r²SCAN gives V6NiSb (No. 200) a bulk elastic modulus of 189 GPa.
WC predicts that K2CdCl2Br2 (No. 139) has a bulk elastic modulus of 20 GPa.
r2SCAN0, Reuss's bound, as under hydrostatic pressure predicts that diopside (calcium magnesium metasilicate) (No. 15) has a bulk elastic modulus of 117 GPa. Measurements on it find a bulk modulus of 108 GPa (diopside).
HSE predicts that Sc4BiSb3 (Cmmm) has a bulk elastic modulus of 70 GPa.
r²SCAN gives C-type neodymium oxide a bulk elastic modulus of 133 GPa. In the lab, Nd2O3 (P-3m1) shows a bulk modulus of 142 GPa (XRD under pressure).
r2SCAN+rVV10 predicts that C8H8N2O2S4Zn (P-1) has a bulk elastic modulus of 13 GPa.
r²SCAN gives Ca2InGe (No. 38) a bulk elastic modulus of 43 GPa.
r2SCAN+rVV10 gives yttrium thiophosphate (YPS4) (No. 14) a bulk elastic modulus of 24 GPa.
r²SCAN predicts that Ba2BiPdO6 (No. 12) has a bulk elastic modulus of 97 GPa.
r2SCAN+rVV10 gives HgGaSbTe (No. 160) a bulk elastic modulus of 48 GPa.
r²SCAN gives ZrTa4Nb (No. 164) a bulk elastic modulus of 173 GPa.
r²SCAN predicts that Zr4PtGa3 (No. 38) has a bulk elastic modulus of 130 GPa.